First-principles data

compound  symmetry  system  method  result  lab value
GaAl5As6  Pmm2  pressurized to 0.5 GPa  DFT-PBEsol  lattice constant a 4.010 Å; lattice constant b 12.03 Å; lattice constant c 5.655 Å; density 3.982 g/cm³; mean distance to the nearest neighbour 2.452 Å; shortest distance from Al to its first shell of neighbours 2.452 Å  -
wurtzite BeO  P63mc  -  hybrid DFT (HSE06)  lattice constant a 2.690 Å; lattice constant c 4.368 Å  a = 2.698, c = 4.377 Å (alpha, 298 K)
Ag3TeS3  P21/m  -  DFT-PBEsol  lattice constant a 7.936 Å; lattice constant b 4.725 Å; lattice constant c 8.302 Å  -
ScCl  R-3m  -  r²SCAN+D3(BJ)  lattice constant a 3.498 Å; lattice constant c 26.29 Å; density 2.876 g/cm³; mean distance to the nearest neighbour 2.567 Å; mean spacing of the layers 8.762 Å  a = 3.473, c = 26.71 Å (single crystal, X-ray diffraction)
double perovskite Ba2ScSbO6  -  -  DFT (r2SCAN)  lattice constant a 8.221 Å; density 6.424 g/cm³; mean distance to the nearest neighbour 2.191 Å; shortest distance from O to its first shell of neighbours 1.998 Å; longest distance from O to its first shell of neighbours 2.113 Å  a = 8.2 Å (powder X-ray diffraction); Ba2ScSbO6 (tetragonal): density 6.54 g/cm³
Mn2N  P-31m  C_N defect (site 1 of 2), 1 in every 9 substituted  DFT (r2SCAN)  lattice constant a 4.873 Å; lattice constant c 4.376 Å; mean distance from the doped site to its 6 nearest neighbours 1.973 Å; change in volume per atom 0.531 %  -
K2NaInI4  P2/m  +0.75% uniaxial strain along [010]  DFT (r2SCAN)  lattice constant a 8.445 Å; lattice constant b 4.926 Å; lattice constant c 8.531 Å; density 3.592 g/cm³; mean distance to the nearest neighbour 3.406 Å; shortest distance from Na to its first shell of neighbours 3.332 Å  -
AlGa3N2As2  P3m1  -  DFT (r2SCAN)  lattice constant a 3.596 Å; lattice constant c 11.92 Å; density 5.151 g/cm³; mean distance to the nearest neighbour 2.112 Å  -
ZrSnS4  P21  Sc_Zr defect, 1 in every 4 substituted  DFT (r2SCAN)  lattice constant a 6.327 Å; lattice constant b 6.069 Å; lattice constant c 6.926 Å; mean distance from the doped site to its 7 nearest neighbours 2.688 Å; change in volume per atom -0.139 %  -
Sc2Cr2CSi2  C2/m  +2% uniaxial strain along [001]  DFT (r2SCAN)  lattice constant a 10.38 Å; lattice constant b 3.459 Å; lattice constant c 6.836 Å; density 4.340 g/cm³; mean distance to the nearest neighbour 2.157 Å; shortest distance from Cr to its first shell of neighbours 1.879 Å  -
La2W4SiGe3C2  I4mm  -0.8% [110] uniaxial strain  DFT (r2SCAN)  lattice constant a 5.980 Å; lattice constant c 11.24 Å; density 10.60 g/cm³; mean distance to the nearest neighbour 2.348 Å; shortest distance from Si to its first shell of neighbours 2.499 Å; longest distance from Si to its first shell of neighbours 2.579 Å  -
Co3NiAl2  Cm  -  DFT-PBEsol  lattice constant a 10.38 Å; lattice constant b 2.627 Å; lattice constant c 5.047 Å; density 7.130 g/cm³; mean distance to the nearest neighbour 2.420 Å; β of the conventional cell 101.7 °  -
Li2BeF4  R-3  -  r²SCANh  lattice constant a 13.232 Å; lattice constant c 8.839 Å  a = 13.281, c = 8.888 Å (X-ray diffraction)
YAuAgGa  Imm2  -  DFT (r2SCAN)  lattice constant a 4.792 Å; lattice constant b 4.790 Å; lattice constant c 6.812 Å; density 9.843 g/cm³; mean distance to the nearest neighbour 2.938 Å; mean distance from Ga to its 8 nearest neighbours 2.939 Å  -
GdAu2Li  Fm-3m  -  DFT-PBEsol  lattice constant a 6.818 Å; density 11.70 g/cm³; mean distance to the nearest neighbour 2.952 Å  -
ScPdAuZn  F-43m  -  DFT (r2SCAN)  lattice constant a 6.420 Å; density 10.38 g/cm³; mean distance to the nearest neighbour 2.780 Å; shortest distance between two atoms 2.780 Å  -